Computed values

Na3ErCl6 in P-3c1 was studied in r2SCAN+rVV10, where its density ρ equals 3.01 g/cm3 and its signed distance to the hull of all other phases (positive above) equals 6 meV per atom.

NiB in Cmcm (spin-restricted) was studied in DFT (r2SCAN), where its average volume per atom equals 7.9 A^3/atom. Measurements on NiB (Cmcm) find a volume of 8.02 Å³/atom (diffraction).

Within DFT-PBEsol, AgCuSn2 in P-3m1 is found to have a (ρλ)_avg over directions of 10.21 10⁻¹⁶ Ω m², a resistivity–mean free path product in the basal plane of 8.992 10⁻¹⁶ Ω m², a bulk resistivity × MFP, c direction of 14.01 10⁻¹⁶ Ω m², an isotropic Poisson ratio (VRH) of 0.336, a longitudinal wave velocity of the polycrystalline aggregate of 3.816 km/s and an isotropic aggregate VS of 1.896 km/s.

Within DFT-PBE, HfNiSb in Pnma is found to have a density ρ of 11.17 g/cm3, a signed distance to the hull of all other phases (positive above) of 51 meV per atom, a crystal binding energy relative to isolated atoms of 5.12 eV atom⁻¹ and a DOS(EF) of 0.55 per eV per atom.

Within DFT (r2SCAN), a (212)-oriented surface of PdPtGe in Pnma is found to have a surface energy σ of 1.16 J m-2.

fluorite CaF2 was studied in PET-MAD-S 1.6 (machine-learned potential), where its average volume per atom equals 13.5 A^3/atom. As measured, it has a volume of 13.58 Å³/atom (diffraction).

tetragonal PdO in P42/mmc was studied in DFT-PBE, where its elastic tensor component C44 equals 27.77 GPa, its isotropic Poisson ratio (VRH) equals 0.396, its longitudinal wave velocity of the polycrystalline aggregate equals 5.095 km/s, its isotropic aggregate VS equals 2.113 km/s and its Debye temperature from elastic constants equals 303.5 K.

Al2PSb in P-4m2 was studied in GW (G0W0 from PBEsol), where its theoretical band gap equals 1.17 eV.

Cs2TlSbI6 in C2/m was studied in r2SCAN+rVV10, where its average electron effective mass equals 0.27 m_0.

RaO in Fm-3m was studied in DFT (r2SCAN), where its average volume per atom equals 23.5 A^3/atom.

TiP2Se2S4 in Fdd2 (gap: HSE06, wavelength: 589, thickness: 500) was studied in r2SCAN+rVV10 with independent particles and HSE06's gap, where absorption reaches 1 per μm, where its E(α = 1 μm⁻¹) equals 2.15 eV.

Within DFT (r2SCAN), AlCu in P4/mmm (-2% biaxial strain in the (110) plane) is found to have a frequency of the lowest Γ-point optical mode (negative values denote imaginary frequencies) of 246.4 cm⁻¹.

Within GFN1-xTB (tight binding), B2NAs in P-4m2 (uniaxial strain ∥ [110]: +1.5%) is found to have a strain-induced change in total energy of 2.209 meV per atom and a longitudinal stress in uniaxial tension (+) or compression (−) of 4.955 GPa.

Within LAK, rock-salt HgS in Fm-3m is found to have an average DOS within approximately ±0.2 eV of the Fermi level of 0.349 states/eV per atom and a mean magnitude of the group velocity on the Fermi surface of 4.858 10⁵ m/s.

Within DFT (r2SCAN), KNiGa8 in Fm-3m is found to have a ΔHf of -0.12 eV atom⁻¹.

AlZrCSi in P4/mmm was studied in DFT-PBEsol, where its average DOS within approximately ±0.2 eV of the Fermi level equals 0.522 states/eV per atom, its mean magnitude of the group velocity on the Fermi surface equals 5.644 10⁵ m/s, its modulus of rigidity (Hill average) equals 26.38 GPa, its VRH Young's modulus equals 73.92 GPa, its elastic tensor component C11 equals 228.5 GPa and its elastic tensor component C12 equals 186.4 GPa.

Within r2SCAN+rVV10, TlAl2O2(AsO4) in I-4 is found to have a theoretical minimum direct energy gap of 3.80 eV.

Within vdW-DF3-opt2, Bi2CdPdO6 in R3 is found to have a density ρ of 8.80 g/cm3 and a signed distance to the hull of all other phases (positive above) of 38 meV per atom.

Within r2SCAN+rVV10, InGaTe2 in P4/mmm (remark: doubtful) is found to have an average DOS within approximately ±0.2 eV of the Fermi level of 0.433 states/eV per atom and a mean magnitude of the group velocity on the Fermi surface of 8.040 10⁵ m/s.

Within r2SCAN+D3(BJ), Cu2InAlS4 in P-3m1 is found to have an average volume per atom of 20.2 A^3/atom.

Within derived from the RPA on formation and cohesion (on PBEsol's orbitals), chalcopyrite CuAlS2 in I-42d is found to have a ΔEf per S atom (RPA) of -2.01 eV.

Within DFT (r2SCAN), monoclinic CrS is found to have a maximum magnetic moment on an individual atom of 3.31 μ_B, a net magnetization of 0.00 T and an energy of the lowest non-ferromagnetic order relative to the ferromagnetic state of -109 meV per magnetic atom. When it is measured, the ordered moment is 3.4 μB (monoclinic, for Cr, neutron diffraction).

TlFeSe2 in P3m1 was studied in DFT (r2SCAN), where its theoretical minimum direct energy gap equals 0.67 eV.

Within r2SCAN, initial state alone, Rb6Zn2Te7 in Cmmm (element: Te) is found to have a site-averaged Te 3d5/2 BE (initial-state approximation) of 570.88 eV and a maximum Te 3d5/2 BE difference between sites (initial-state estimate) of 1.82 eV.

Within r2SCAN+rVV10, PtGa2Br8 in C2/m is found to have a density ρ of 4.72 g/cm3 and a crystal binding energy relative to isolated atoms of 2.91 eV atom⁻¹.

Within r2SCAN, averaged at 300 K, MgGa2SiN4 in Pmn21 is found to have a direction-averaged hole mass of 1.21 m_0.

BeAl2S4 in Fd-3m was studied in r2SCAN+rVV10, where its density ρ equals 2.78 g/cm3, its signed distance to the hull of all other phases (positive above) equals 4 meV per atom and its crystal binding energy relative to isolated atoms equals 4.63 eV atom⁻¹.

Within DFT (r2SCAN), Rb2CuAuSe4 in P42/mnm is found to have a magnetic moment per atom of 0.00 μB/atom.

Within DFT (LDA), hexagonal YSi2 is found to have a frequency of the lowest Γ-point optical mode (negative values denote imaginary frequencies) of 133.8 cm⁻¹.

La2O2Te in I4/mmm (temperature: 300) was studied in Boltzmann equation in PET-MAD, on a structure that the potential relaxed and DFT didn't, where its ratio of coherences' conductivity κC to total lattice thermal conductivity at 300 K (Boltzmann equation, machine-learned force field) equals 1 %, its four-phonon scattering rate normalized to the total rate for heat-carrying phonons at 300 K (BTE with MLP force constants) equals 11 % and its phonon mean free path at which the normalized cumulative κL reaches 0.5 (BTE with an MLFF, T = 300 K) equals 34.4 nm.

CdGeN2 in P41212 was studied in DFT (r2SCAN) (remark: without LO-TO splitting), where its top zone-centre optical mode equals 836 cm⁻¹.

HgAl2O4 in C2/m was studied in an optimally tuned hybrid with spin-orbit coupling, where its theoretical band gap equals 4.96 eV.